Task: estimate the DFT (r2SCAN) result for HfCo₅ [Cmmm, orthorhombic].
Answer: saturation magnetic polarisation J_s 1.10 T and Fermi-level spin polarization -57 %

Task: estimate the DFT (r2SCAN) result for Ni₄Rh₇Ir [P1̄, triclinic].
Answer: saturation magnetic polarisation J_s 0.50 T and Fermi-level spin polarization -8 %

Q: What does DFT (r2SCAN) give for Ta₅FeRu₄ [P4/mmm, tetragonal]?
A: The saturation magnetic polarisation J_s is 0.094 T and the Fermi-level spin polarization is 42 %.

Task: estimate the DFT (r2SCAN) result for LaY₂Ag₃ [P4/mmm, tetragonal].
Answer: saturation magnetic polarisation J_s 0.013 T and Fermi-level spin polarization 5 %

Task: estimate the DFT (r2SCAN) result for Na₂LaPuS₄ [P2/m, monoclinic].
Answer: saturation magnetic polarisation J_s 0.29 T

Q: What does r2SCAN+rVV10 give for LiSrPuCl₆ [P3̄1c, trigonal]?
A: The saturation magnetic polarisation J_s is 0.24 T.

Task: estimate the DFT (r2SCAN) result for YMnSn₂ [Pbam, orthorhombic].
Answer: saturation magnetic polarisation J_s 0.47 T and Fermi-level spin polarization -9 %

Task: estimate the DFT (r2SCAN) result for K3Sr(BO3)2 [P-3m1].
Answer: saturation magnetic polarisation J_s 0.060 T and Fermi-level spin polarization -100 %

Task: estimate the r2SCAN+U result for CuMnAm₂O₆ [P2₁/c, monoclinic].
Answer: saturation magnetic polarisation J_s 1.42 T and Fermi-level spin polarization 100 %

Q: What does DFT (r2SCAN) give for CaNbF₆ [C2/m, monoclinic]?
A: The saturation magnetic polarisation J_s is 0.077 T.

Task: estimate the r2SCAN+rVV10 result for Pa3TeI7 [P3m1].
Answer: saturation magnetic polarisation J_s 0.16 T

Task: estimate the r2SCAN+U result for Fe₂Ti₃V(PO₄)₆ [P1, triclinic].
Answer: saturation magnetic polarisation J_s 0.13 T

Task: estimate the r2SCAN+rVV10 result for TaNiTe2 [P3m1].
Answer: saturation magnetic polarisation J_s 0.076 T and Fermi-level spin polarization -13 %

Q: What does r2SCAN+rVV10 give for Cs2CeP2S7 [C2]?
A: The saturation magnetic polarisation J_s is 0.033 T.

Q: What does DFT (r2SCAN) give for MgZr3Co8 [R3m]?
A: The saturation magnetic polarisation J_s is 0.63 T and the Fermi-level spin polarization is -45 %.

Q: What does r2SCAN+U give for Ni₅Ti(PO₄)₆ [R3, rhombohedral]?
A: The saturation magnetic polarisation J_s is 0.055 T and the Fermi-level spin polarization is -100 %.

Task: estimate the DFT (r2SCAN) result for InPu₂F₈ [Cm, monoclinic].
Answer: saturation magnetic polarisation J_s 0.61 T and Fermi-level spin polarization 100 %

Task: estimate the r2SCAN+rVV10 result for Y4NCl6 [Pbam].
Answer: saturation magnetic polarisation J_s 0.019 T and Fermi-level spin polarization 8 %

Task: estimate the r2SCAN+rVV10 result for NbV₂Se₂S₄ [P3m1, trigonal].
Answer: saturation magnetic polarisation J_s 0.059 T and Fermi-level spin polarization 8 %

Q: What does r2SCAN+U give for Cs₂NaTi₃F₁₂ [R3̄m, rhombohedral]?
A: The saturation magnetic polarisation J_s is 0.11 T.

Task: estimate the DFT (r2SCAN) result for V3Mn2Fe [P4/mmm].
Answer: saturation magnetic polarisation J_s 0.17 T and Fermi-level spin polarization 20 %

Task: estimate the r2SCAN+U result for Cs3MoF8 [Cmc21].
Answer: saturation magnetic polarisation J_s 0.049 T

Task: estimate the DFT (r2SCAN) result for PbNiIO6 [P312].
Answer: saturation magnetic polarisation J_s 0.095 T

Task: estimate the DFT (r2SCAN) result for LiUAsO [P4/nmm, tetragonal].
Answer: saturation magnetic polarisation J_s 0.35 T

Q: What does DFT (r2SCAN) give for Fe2CuAl [F-43m]?
A: The saturation magnetic polarisation J_s is 1.20 T and the Fermi-level spin polarization is -31 %.
Experiment gives it a saturation moment per atom of 0.825 μB (polycrystal, 5 K, SQUID magnetometry at 5 T).

Task: estimate the DFT (r2SCAN) result for NiPu₂HfS₅ [Cmc2₁, orthorhombic].
Answer: saturation magnetic polarisation J_s 0.67 T and Fermi-level spin polarization 79 %

Q: What does DFT (r2SCAN) give for Ni₁₇S₁₈ [R3̄m, rhombohedral]?
A: The saturation magnetic polarisation J_s is 0.036 T and the Fermi-level spin polarization is 18 %.

Task: estimate the DFT (r2SCAN) result for Rb2CrPu3O12 [C2/m].
Answer: saturation magnetic polarisation J_s 0.31 T

Q: What does DFT (r2SCAN) give for NaTlOsF6 [P312]?
A: The saturation magnetic polarisation J_s is 0.14 T.

Task: estimate the DFT (r2SCAN) result for CeEuAgSi3 [Fmmm].
Answer: saturation magnetic polarisation J_s 0.092 T and Fermi-level spin polarization 12 %

Q: What does DFT (r2SCAN) give for UPu₄O₁₀ [I4/m, tetragonal]?
A: The saturation magnetic polarisation J_s is 1.06 T and the Fermi-level spin polarization is 100 %.

Q: What does DFT (r2SCAN) give for Ni₁₄CuSi [Amm2, orthorhombic]?
A: The saturation magnetic polarisation J_s is 0.59 T and the Fermi-level spin polarization is -69 %.